Simulation summary

Compound; Space group; System; lab value; Theory; Volume per atom [Å³ per atom]
tetragonal K₃NiO₂ (potassium nickel oxide); P4₂/mnm; (110) plane strained biaxially by -1%; unstrained K3NiO2 (P41212): volume = 21.34 Å³/atom (diffraction); PBEsol; 20
tetragonal MoV₂N (molybdenum vanadium nitride); P4/nmm; -; -; r2SCAN; 12